Simulation summary

compound & symmetry & system & measured & functional & remark & volume [A^3/atom] \\
\hline
calcium zinc arsenide (Ca$_{2}$ZnAs$_{2}$) & Pm, #6 & - & - & r2SCAN+rVV10 & - & 23 \\
palladium gold arsenide (Pd$_{6}$Au$_{5}$As) & Immm, #71 & - & - & r²SCAN & - & 16 \\
ZrSn2S4Se2 & Cm & +1.5% biaxial strain in the (010) plane & - & HSE06+D3(BJ) & - & 23 \\
Fe$_{6}$IrAl intermetallic & R$\bar{3}$m, #166 & - & - & r²SCAN & - & 12 \\
PtMo2Se2Te4 & P-6m2 & - & - & rev-vdW-DF2 & - & 25 \\
lutetium aluminum indium oxide (Lu$_{2}$AlInO$_{6}$) & P2$_{1}$/c, #14 & - & - & r²SCAN & - & 11 \\
KHgSbS$_{3}$ & C2/c, #15 & - & volume 26.51 Å³/atom (diffraction) & r2SCAN+rVV10 & - & 26 \\
Pd$_{2}$Cu$_{3}$Au$_{3}$ intermetallic & P2/m, #10 & - & - & r²SCAN & - & 15 \\
AgSO4 & Pnma & - & - & r²SCAN & - & 13 \\
NbCo$_{2}$ intermetallic & Fd$\bar{3}$m, #227 & - & volume 12.95 Å³/atom (diffraction) & r²SCAN & - & 12 \\
Rh$_{5}$Si$_{2}$B & Pbam, #55 & - & - & r²SCAN & - & 13 \\
C$_{10}$H$_{9}$AgF$_{3}$N$_{3}$O$_{3}$S & P$\bar{1}$, #2 & - & - & r2SCAN+rVV10 & - & 11 \\
La2Pd5Cu2 & P4/mmm & - & - & r²SCAN & - & 18 \\
D022 NbAl3 & I4/mmm & - & - & LDA & - & 15 \\
TeSe$_{2}$ & C2/m, #12 & uniaxial [001] strain of -1% & - & HSE06+D3(BJ) & doubtful: it relaxed to a cell whose proportions differ from the given one's by over 8% & 26 \\
barium palladium arsenide (BaPd$_{5}$As$_{2}$) & Immm, #71 & - & - & r²SCAN & - & 19 \\
SrFeRuAs2 & I-4m2 & - & - & r²SCAN & - & 20 \\
YScTe$_{3}$Se & P$\bar{1}$, #2 & - & - & r²SCAN & - & 30 \\
Pd$_{5}$Ni$_{2}$Si$_{2}$Ge$_{2}$ & P3m1, #156 & - & - & GGA-PBEsol & - & 15 \\
K$_{2}$BaSiTe$_{4}$ & I$\bar{4}$2m, #121 & - & - & r2SCAN+rVV10 & - & 36 \\
tantalum palladium platinum germanide (Ta$_{2}$PdPtGe$_{2}$) & Pmc2$_{1}$, #26 & - & - & SG4 & - & 16 \\
sodium lithium cerium sulfide (Na$_{2}$LiCe$_{3}$S$_{6}$) & C2/m, #12 & - & - & r²SCAN & - & 24 \\
ScSH & P-6m2 & - & - & r2SCAN+D3(BJ)-ATM & - & 12 \\
GeSiN$_{2}$S & Cc, #9 & - & - & r2SCAN+rVV10 & - & 15 \\
hafnium platinum antimonide (Hf$_{2}$Pt$_{9}$Sb) & P4/mmm, #123 & - & - & r²SCAN & - & 16 \\
TaCo2 & Fd-3m & -0.75% biaxial strain in the (001) plane & unstrained TaCo2 (Fd-3m): volume 12.59 Å³/atom (diffraction) & GGA-PBEsol & - & 12 \\
FeRhPdCu intermetallic & F$\bar{4}$3m, #216 & - & - & r²SCAN & - & 13 \\
Tl2CuRhBr6 & Fm-3m & - & - & r2SCAN+rVV10 & - & 26 \\
Sc2Te3 & P21/m & - & Sc2Te3 (Fddd): volume 29.41 Å³/atom (298 K, diffraction) & r²SCAN & - & 31 \\
platinum copper sulfide (PtCuS$_{2}$) & Pmna, #53 & - & - & r2SCAN+SOC & - & 18 \\
SrCaO4 & P2/c & - & - & HSEsol & - & 13 \\
rubidium protactinium arsenide (RbPaAs$_{2}$) & R$\bar{3}$m, #166 & - & - & r2SCAN+rVV10 & - & 31 \\